DFT results

| Compound | Space group | Theory | Result | expt. |
|---|---|---|---|---|
| Heusler Co$_2$FeGe | - | vdW-DF-cx | spin moment at the Co site 1.35 Bohr magnetons; spin moment at the Fe site 2.79 Bohr magnetons | ordered moment = 2.56 μB (for Fe, 5 K, powder neutron diffraction) |
| ilmenite cobalt metatitanate | - | DFT-r2SCAN | spin moment at the Co site 2.53 Bohr magnetons | ordered moment = 3.08 μB (for Co, at 1.5 K, by neutron diffraction, on a powder) |
| hexagonal B2 Co3 Lu1 | P6/mmm, No. 191 | HSE06+D3 | spin moment at the Co site 1.24 Bohr magnetons | - |